When Zn3SeTe2 in P3m1 is calculated with SevenNet-0 (machine-learned potential), the c44 is 14.86 GPa, the ν_VRH is 0.337, the polycrystalline P-wave velocity is 3.574 km s⁻¹, the polycrystalline transverse sound velocity is 1.771 km s⁻¹ and the Debye temperature from elastic wave velocities is 195.9 K.
We ran r2SCAN meta-GGA on CsRaSn4 in F-43m and found that its magnetic moment is 0.00 μ_B/atom.
We ran r2SCAN+rVV10 on chalcopyrite-type CuPN2 and found that its calculated direct band gap is 2.35 eV.
We ran r2SCAN meta-GGA on cubic CuZnAl in F-43m and found that its ρ_calc is 5.57 g/cm3, its energy of cohesion is 3.04 eV atom⁻¹ and its DOS at EF is 0.319 per eV per atom.
We ran DFT (PBE) on rhombohedral diyttrium carbide in R-3m (under uniaxial strain of +3% in the [0001] direction) and found that its DOS near EF (about ±0.2 eV) is 0.909 states/eV per atom, its Fermi velocity averaged over the Fermi surface is 2.322 10⁵ m/s, its E(ε) − E(0) is 5.731 meV atom⁻¹, its axial stress under uniaxial loading (tensile positive) is 2.591 GPa, its Drude ħω_p (rms average over x, y and z) is 2.530 eV and its ωp (basal plane) is 2.883 eV.
We ran DFT (PBEsol) on rhombohedral K4BeP2 in R-3m and found that its volume is 31.3 Å3/atom. Experiment gives K4BeP2 (R-3m) a volume of 32.36 Å³/atom (diffraction).
When stannite Cu2CdSiTe4 in I-42m is calculated with r2SCAN+rVV10, the ρ_calc is 5.86 g/cm3, the formation energy ΔEcp relative to the most competing phases is 6 meV atom⁻¹ and the energy of cohesion is 3.26 eV atom⁻¹. In experiments on it, the density is 5.8811 g/cm³ (tetragonal, calculated from X-ray cell).
When orthorhombic BaLaCuS3 in Cmcm is calculated with HSE06 hybrid DFT, the calculated bandgap is 2.27 eV.